Computed values

[DFT-PBEsol] vacancy-ordered double perovskite Rb2TiCl6 (space group Fm-3m) (remark: without LO-TO splitting): maximum zone-center phonon frequency (no LO-TO splitting) = 332 cm-1
[r²SCAN+rVV10] CsBi3S5 (space group Pnma) (remark: without LO-TO splitting): maximum zone-center phonon frequency (no LO-TO splitting) = 301 cm-1
[DFT-r2SCAN] fluorite-type LuH2 (remark: without LO-TO splitting): maximum zone-center phonon frequency (no LO-TO splitting) = 1223 cm-1; vs measured: highest zone-centre phonon 1200 cm⁻¹ (powder, Raman spectroscopy)
[DFT-PBE] cubic LiI (remark: without LO-TO splitting): maximum zone-center phonon frequency (no LO-TO splitting) = 106 cm-1; vs measured: LiI (Fm-3m): highest zone-centre phonon 144 cm⁻¹ (film, far-infrared transmission)
[r²SCAN+rVV10] RbSc(SO4)2 (space group C2/m) (remark: without LO-TO splitting): maximum zone-center phonon frequency (no LO-TO splitting) = 1285 cm-1
[DFT (LDA)] B2 RhAl (space group Pm-3m), at 1.5 GPa (remark: without LO-TO splitting): maximum zone-center phonon frequency (no LO-TO splitting) = 300 cm-1
[DFT-PBEsol] Pb2SnSe3 (space group I4/mmm) (remark: without LO-TO splitting): maximum zone-center phonon frequency (no LO-TO splitting) = 126 cm-1
[r²SCAN+D4] LaSBr (space group P21/c) (remark: without LO-TO splitting): maximum zone-center phonon frequency (no LO-TO splitting) = 309 cm-1
[optB88-vdW] LaCu2 (space group P6/mmm), at 2.5 GPa (remark: without LO-TO splitting): maximum zone-center phonon frequency (no LO-TO splitting) = 211 cm-1
[DFT-PBEsol] rocksalt BaO (space group Fm-3m) (remark: doubtful; without LO-TO splitting): maximum zone-center phonon frequency (no LO-TO splitting) = 78 cm-1; vs measured: highest zone-centre phonon 146 cm⁻¹ (infrared TO mode)
[DFT-PBEsol] BGa2AlN4 (space group P-42m) (remark: without LO-TO splitting): maximum zone-center phonon frequency (no LO-TO splitting) = 752 cm-1
[SevenNet-l3i5 (machine-learned potential)] TiReSi (space group P-62m) (remark: without LO-TO splitting): maximum zone-center phonon frequency (no LO-TO splitting) = 372 cm-1
[DFT-PBEsol] LiYSe2 (space group R-3m) (remark: without LO-TO splitting): maximum zone-center phonon frequency (no LO-TO splitting) = 268 cm-1
[PET-OMAD-S (machine-learned potential)] sphalerite-type CdTe (remark: without LO-TO splitting): maximum zone-center phonon frequency (no LO-TO splitting) = 143 cm-1; vs measured: highest zone-centre phonon 141 cm⁻¹ (Raman scattering)
[r²SCAN+rVV10] Na2AgBiBr6 (space group R3) (remark: without LO-TO splitting): maximum zone-center phonon frequency (no LO-TO splitting) = 167 cm-1
[DFT-PBEsol] B1 NbC, +2.4% axial strain in the [110] direction (remark: without LO-TO splitting): maximum zone-center phonon frequency (no LO-TO splitting) = 549 cm-1; vs measured: unstrained NbC (Fm-3m): zone-centre TO phonon 17 THz (zone-centre optical mode, TO and LO not distinguished)